Computed values

According to r²SCAN+U, monoclinic V6O13 [C2/m] (remark: the magnetic order is undecided) has a maximum on-site magnetic moment of 0.80 Bohr magnetons, a magnetisation μ_0M of 0.21 T, a Fermi-level spin polarization magnitude of 100 % and a FM stabilisation energy against the most favourable competing order of 0.9 meV per magnetic atom.

At the PET-OMAD-S (machine-learned potential) level, Sn5Ge4Si3 [P3m1] shows a lowest optical phonon frequency at Γ (imaginary shown as negative) of 20.15 cm⁻¹.

At the r2SCAN meta-GGA level, Pd4Pt3Cu2 [C2/m] shows an ε_2 at 3 eV excluding the intraband (Drude) term of 11 and an ε_2 at 5 eV excluding the intraband (Drude) term of 4.6.

According to r2SCAN meta-GGA, La2Rh4PdSb3 [P-4m2] has a mean atomic volume of 21.0 Å^3/atom.

At the r2SCAN meta-GGA level, ferroelectric LiTaO3 [R3c] shows a largest longitudinal piezoelectric stress constant of 3.78 C/m², a longitudinal d_max of 17.6 pC/N, a highest shear-mode piezoelectric charge coefficient of 35.3 pC/N, a magnitude of the hydrostatic piezoelectric strain constant of 3.2 pC/N, a maximum g_33 over all directions of 41.1 mV m/N and a maximum piezoelectric coupling k² for the thickness mode of 14.3 %.

According to r2SCAN meta-GGA, tetragonal TiTa2Au [P4mm] has a N_3d(E_F) of Ti in states/(eV·Ti atom) of 1.08, a N_5d(E_F) of Ta in states/(eV·Ta atom) of 0.83 and a N_5d(E_F) of Au in states/(eV·Au atom) of 0.19.

According to optB88-vdW, tetragonal ordered Hf0.5Zr0.5Ag [P4mm] has a N(E) within ~0.2 eV of E_F of 0.553 states/eV per atom and an average Fermi velocity of 4.714 10⁵ m/s.

At the TASK level, CoPtBr6 [C2/m] (spins ferromagnetic) shows a largest atomic spin magnetic moment of 2.632 Bohr magnetons.

According to r2SCAN meta-GGA, rhombohedral ordered Sr0.5Ca0.5Ag2In [R-3m] has a CIELAB lightness of 84, a color coordinate a* of -3, a color parameter b* of 18 and a CIE 1976 a,b chroma of 18.

According to DFT (PBEsol), rhombohedral BaBi2ZrO6 [R-3] has a lowest optical phonon frequency at Γ (imaginary shown as negative) of 58.79 cm⁻¹, an average ε_∞ of 5.165, an isotropically averaged refractive index n(λ → ∞) of 2.273 and a birefringence (n_e − n_o) of -0.048.

At the r2SCAN meta-GGA level, In3AlAs4 [P-4m2] shows an E_f of -0.44 eV atom⁻¹.

At the r²SCAN+rVV10 level, orthorhombic C8H8N2 [P212121] shows an average electron effective mass of 2.10 m_0.

According to r2SCAN meta-GGA, monoclinic Ca2Ag3RuO6 [C2/m] (at a temperature of 300 K) has a median phonon MFP for thermal transport of 18 nm, a median v_g (heat carriers) of 2.6 km s⁻¹ and a median τ of heat-carrying phonons of 5.7 ps.

At the r2SCAN meta-GGA level, orthorhombic ErSi [Pnma] shows an average interband dielectric loss factor ε″ over the 800–2500 nm band of 18.

According to DFT (PBEsol), triclinic NaAlSnTe3Se [P1] has an average ε_∞ of 7.465 and an isotropically averaged refractive index n(λ → ∞) of 2.732.

According to r²SCAN+U, SrLaMnTaO6 [Pc] has a gravimetric heat capacity at constant volume (298 K) of 0.365 J/g·K.

According to r²SCAN+rVV10, CePt2B2C [I4/mmm] has a maximum on-site magnetic moment of 0.80 Bohr magnetons, a magnetisation μ_0M of 0.00 T, a Fermi-level spin polarization magnitude of 0.00 % and a FM stabilisation energy against the most favourable competing order of -6 meV per magnetic atom.

According to r2SCAN meta-GGA, YSc2Ni9 [R-3m] has a magnetisation μ_0M of 0.14 T and a spin polarization at the Fermi level of -44 %.

According to r²SCAN+rVV10, rhombohedral BiIn4SnS8 [R3m] has a N_3p(E_F) of S in states/(eV·S atom) of 0.096.

At the r²SCAN+rVV10 level, monoclinic PdF5 [C2/c] shows a modulus of rigidity (G) of 17.2 GPa, a Young's modulus of 43.2 GPa, a transverse contraction ratio of 0.25, a ρ_calc of 4.61 g/cm³, a K of 24.6 GPa and a universal anisotropy index A^U of 2.0.

According to HSE06 hybrid DFT, FeSi [Pm-3m] (+2% biaxial strain in the (111) plane) has a lowest optical phonon frequency at Γ (imaginary shown as negative) of 275.4 cm⁻¹.

At the DFT (PBEsol) level, monoclinic Zr9S2 [P21/c] (wavelength: 633, thickness: 10) shows a minimum plasma frequency over polarization directions of 1.64 eV, a second-highest principal plasma energy divided by the highest of 0.88, a R(633 nm) of 60 %, a negative of the ratio of the real to the imaginary part of the permittivity at 633 nm of 0.11, a L* colour parameter of 81 and a CIELAB a* of 0.00.

At the HSE06 hybrid DFT level, BeTe [F-43m] shows a calculated electronic band gap of 2.70 eV. As measured, it has a band gap of 2.8 eV (zinc blende, 300 K, indirect, optical reflection).

According to r²SCAN+SOC, tetragonal ordered Hg0.8Cd0.2S0.6Se0.4 [I4mm] has a N(E) within ~0.2 eV of E_F of 0.367 states/eV per atom.

According to r2SCAN meta-GGA, melt-quenched amorphous iron-boron (77 at.% Fe and 23 at.% B) (remark: a learned potential made the glass) has a harmonic specific heat at 500 K of 0.512 J/g·K and a harmonic specific heat at 600 K of 0.522 J/g·K.

At the r2SCAN meta-GGA level, monoclinic Na3TaF8 [C2/c] shows a convex hull distance ΔE_hull of 0.0 meV atom⁻¹, a cohesive energy E_c of 4.86 eV atom⁻¹, a ρ_calc of 4.57 g/cm³ and a formation enthalpy with spin-orbit coupling of -3.341 eV atom⁻¹.

According to r2SCAN meta-GGA, LiSm2IrO6 [P21/c] has an avg. spin mag. moment per Ir (own + induced) of 2 Bohr magnetons.

According to r²SCAN+rVV10, glassy Si0.117C0.883:H (40 at.% H, mass density 1.927 g cm⁻³) (remark: a learned potential made the glass) has a Cahill-Pohl lower limit to the thermal conductivity at room temperature of 1.8 W m⁻¹ K⁻¹, a high-T Cahill-Watson-Pohl minimum thermal conductivity of 2.6 W m⁻¹ K⁻¹, a longitudinal elastic wave speed of 8.69 km s⁻¹ and a transverse elastic wave velocity of 4.74 km s⁻¹.

At the PET-MAD-S 1.6 (machine-learned potential) level, tetragonal BeO [P42/mnm] (+1% [001] uniaxial strain) shows a mean atomic volume of 7.1 Å^3/atom. In experiments on unstrained BeO (P42/mnm), the volume is 6.97 Å³/atom (diffraction).

According to r²SCAN+rVV10 with HSE06 band edges, InP(110) [F-43m] on a SiO2(01-11) [P3221] substrate has a band offset VBM(film) − VBM(substrate) of 3.20 eV and a band offset CBM(film) − CBM(substrate) of -3.28 eV.

At the HSE06 hybrid DFT level, a substitutional Cl impurity at the O site in cubic Ba4Sb6O19 [I23] (2a position with (x, y, z) = (0, 0, 0)) (remark: further charges may be stable) shows a (+/0) defect level above the top of the valence band of 2.73 eV and a donor ionization energy (+/0) of 0.05 eV.

At the a learned potential, harmonic, on a structure that the potential relaxed and DFT didn't level, monoclinic AlTiNbO6 [Pc] shows a lowest zone-center optical phonon frequency (MLIP, imaginary shown as negative) of 84 cm⁻¹, a MLIP highest zone-center phonon frequency without the non-analytical correction of 868 cm⁻¹, a lowest vibrational wavenumber among modes that double the unit cell (machine-learned force field, negative when imaginary) of 77 cm⁻¹, a most negative phonon frequency (MLIP, 0 if no imaginary modes) of 0 cm⁻¹, a maximum phonon frequency (machine-learning potential) of 923 cm⁻¹ and a first moment of the normalised phonon DOS from a machine-learned potential of 422 cm⁻¹.